First-principles data

Q: What does r2SCAN+rVV10 give for As2Bi3SbY6 in C2/m?
A: The shear modulus is 42.8 GPa, the Young's modulus is 106 GPa, the Poisson ratio is 0.24, the density is 6.95 g/cm³, the hydrostatic bulk modulus is 68.1 GPa and the universal anisotropy index is 0.93.

Task: estimate the r2SCAN meta-GGA result for AuLuO2 in P6_3/mmc.
Answer: shear modulus 32 GPa and Young's modulus 88 GPa

Task: estimate the r2SCAN+rVV10 result for HSi in P-3m1.
Answer: shear modulus 20 GPa and Young's modulus 47 GPa

Q: What does r2SCAN meta-GGA give for BiO6Rh3 in Cmmm?
A: The shear modulus is 86.9 GPa, the Young's modulus is 230 GPa, the Poisson ratio is 0.32, the density is 8.66 g/cm³, the hydrostatic bulk modulus is 212 GPa and the universal anisotropy index is 0.48.

Task: estimate the r2SCAN meta-GGA result for LaCuAu4Ga2 in R-3m.
Answer: shear modulus 27.2 GPa, Young's modulus 75.0 GPa, Poisson ratio 0.38, density 12.3 g/cm³, hydrostatic bulk modulus 103 GPa and universal anisotropy index 1.3

Q: What does r2SCAN+rVV10 give for B3NaS5 in P1?
A: The shear modulus is 17 GPa and the Young's modulus is 44 GPa.

Q: What does r2SCAN meta-GGA give for K3O3Sb in P2_13?
A: The shear modulus is 10.5 GPa, the Young's modulus is 27.3 GPa, the Poisson ratio is 0.30, the density is 3.26 g/cm³, the hydrostatic bulk modulus is 23.2 GPa and the universal anisotropy index is 0.26.

Q: What does r2SCAN meta-GGA give for CoGaIrNb in I-4m2?
A: The shear modulus is 84.1 GPa, the Young's modulus is 226 GPa, the Poisson ratio is 0.34, the density is 12.3 g/cm³, the hydrostatic bulk modulus is 240 GPa and the universal anisotropy index is 1.4.

Task: estimate the GGA-PBEsol result for L21 AlCu2Hf.
Answer: shear modulus 56 GPa and Young's modulus 149 GPa

Task: estimate the r2SCAN meta-GGA result for CuAu-ordered GaInP2.
Answer: shear modulus 43.5 GPa, Young's modulus 110 GPa, Poisson ratio 0.26, density 4.47 g/cm³, hydrostatic bulk modulus 76.8 GPa and universal anisotropy index 0.51

Q: What does r2SCAN meta-GGA give for OPt2S in P-4m2?
A: The shear modulus is 43 GPa and the Young's modulus is 119 GPa.

Q: What does r2SCAN meta-GGA give for Fe2Si2U in I4/mmm (treated as non-magnetic)?
A: The shear modulus is 113 GPa and the Young's modulus is 284 GPa.

Task: estimate the r2SCAN+rVV10 result for Hf3S6Y in C2/m.
Answer: shear modulus 49 GPa and Young's modulus 120 GPa

Task: estimate the r2SCAN meta-GGA result for Ca5Rh in Pnma.
Answer: shear modulus 14 GPa and Young's modulus 35 GPa

Q: What does r2SCAN meta-GGA give for pentatitanium trisilicide (Ti5Si3) in I4/mcm?
A: The shear modulus is 92.2 GPa, the Young's modulus is 227 GPa, the Poisson ratio is 0.23, the density is 4.37 g/cm³, the hydrostatic bulk modulus is 139 GPa and the universal anisotropy index is 0.31.
Experimentally, Ti5Si3 (P63/mcm) has a shear modulus of 96 GPa (single crystal, Hill average of elastic constants measured by resonance), a Young's modulus of 235 GPa (polycrystal, nanoindentation at 50 mN) and a bulk modulus of 140 GPa (single crystal, Hill average of elastic constants measured by resonance). Experimentally, Ti5Si3 (hexagonal D88 (Mn5Si3 type), P63/mcm) has a Poisson's ratio of 0.22 (single crystal, derived from measured single-crystal elastic constants). Experimentally, Ti5Si3 (hexagonal, P63/mcm) has a density of 4.31 g/cm³ (printed as specific gravity).

Q: What does r2SCAN meta-GGA give for bismuth titanate (Bi4Ti3O12) in I-43d?
A: The shear modulus is 31 GPa and the Young's modulus is 75 GPa.

Q: What does r2SCAN meta-GGA give for Y2ReAl3 in R-3m?
A: The shear modulus is 68 GPa and the Young's modulus is 169 GPa.

Q: What does r2SCAN meta-GGA give for In4PtYb in Cmcm?
A: The shear modulus is 29.1 GPa, the Young's modulus is 76.8 GPa, the Poisson ratio is 0.32, the density is 9.86 g/cm³, the hydrostatic bulk modulus is 71.4 GPa and the universal anisotropy index is 1.1.

Task: estimate the r2SCAN meta-GGA result for As2CuLaZn in P3m1.
Answer: shear modulus 20.4 GPa, Young's modulus 56.5 GPa, Poisson ratio 0.38, density 6.56 g/cm³, hydrostatic bulk modulus 80.0 GPa and universal anisotropy index 21

Q: What does r2SCAN meta-GGA give for GaMg2Zn in Amm2?
A: The shear modulus is 32.1 GPa, the Young's modulus is 80.7 GPa, the Poisson ratio is 0.26, the density is 4.14 g/cm³, the hydrostatic bulk modulus is 52.0 GPa and the universal anisotropy index is 1.4.

Q: What does r2SCAN meta-GGA give for GaN3Sr3 in P6_3/m?
A: The shear modulus is 41.2 GPa, the Young's modulus is 103 GPa, the Poisson ratio is 0.25, the density is 4.64 g/cm³, the hydrostatic bulk modulus is 67.2 GPa and the universal anisotropy index is 0.03.
In the lab, GaN3Sr3 (P63/m) shows a density of 4.616 g/cm³ (hexagonal, 235 K, calculated from X-ray cell).

Task: estimate the r2SCAN+U result for AgNiInF6 in P-31c.
Answer: shear modulus 15.7 GPa, Young's modulus 42.8 GPa, Poisson ratio 0.36, density 5.04 g/cm³, hydrostatic bulk modulus 42.2 GPa and universal anisotropy index 1.5

Q: What does r2SCAN meta-GGA give for As2PSr in C2/m?
A: The shear modulus is 22.4 GPa, the Young's modulus is 57.8 GPa, the Poisson ratio is 0.29, the density is 4.56 g/cm³, the hydrostatic bulk modulus is 44.5 GPa and the universal anisotropy index is 3.3.

Q: What does r2SCAN meta-GGA give for FeRhSnTi in F-43m?
A: The shear modulus is 71.8 GPa, the Young's modulus is 189 GPa, the Poisson ratio is 0.31, the density is 8.98 g/cm³, the hydrostatic bulk modulus is 169 GPa and the universal anisotropy index is 0.50.

Task: estimate the r2SCAN+rVV10 result for CLa3Sb in P6_3/mmc.
Answer: shear modulus 26.7 GPa, Young's modulus 67.9 GPa, Poisson ratio 0.27, density 6.77 g/cm³, hydrostatic bulk modulus 48.9 GPa and universal anisotropy index 0.35

Q: What does r2SCAN meta-GGA give for Al2BiInS6 in C2/c?
A: The shear modulus is 27.6 GPa, the Young's modulus is 72.8 GPa, the Poisson ratio is 0.32, the density is 4.10 g/cm³, the hydrostatic bulk modulus is 67.5 GPa and the universal anisotropy index is 0.27.

Q: What does r2SCAN+U+rVV10 give for monoclinic chromium(III) chloride?
A: The shear modulus is 14.0 GPa, the Young's modulus is 35.2 GPa, the Poisson ratio is 0.26, the density is 2.95 g/cm³, the hydrostatic bulk modulus is 20.7 GPa and the universal anisotropy index is 3.6.
Experiment gives CrCl3 (phase not stated) a density of 2.8 g/cm³.

Q: What does r2SCAN meta-GGA give for FePtRhV in Pmmm?
A: The shear modulus is 124 GPa, the Young's modulus is 313 GPa, the Poisson ratio is 0.26, the density is 12.3 g/cm³, the hydrostatic bulk modulus is 216 GPa and the universal anisotropy index is 0.67.

Q: What does r2SCAN+rVV10 give for Ga2Li5SbSe8 in P-42m?
A: The shear modulus is 16 GPa and the Young's modulus is 41 GPa.

Q: What does r2SCAN meta-GGA give for HfPd2Zn3 in P6/mmm?
A: The shear modulus is 57.2 GPa, the Young's modulus is 152 GPa, the Poisson ratio is 0.33, the density is 10.4 g/cm³, the hydrostatic bulk modulus is 149 GPa and the universal anisotropy index is 0.15.

Q: What does r2SCAN meta-GGA give for As3Ni4Sr2Zn in P-4m2?
A: The shear modulus is 47.1 GPa, the Young's modulus is 122 GPa, the Poisson ratio is 0.30, the density is 6.86 g/cm³, the hydrostatic bulk modulus is 100 GPa and the universal anisotropy index is 0.41.

Task: estimate the r2SCAN+U result for K3Mn2F7 in I4/mmm.
Answer: shear modulus 24.9 GPa, Young's modulus 64.9 GPa, Poisson ratio 0.30, density 3.17 g/cm³, hydrostatic bulk modulus 54.9 GPa and universal anisotropy index 0.47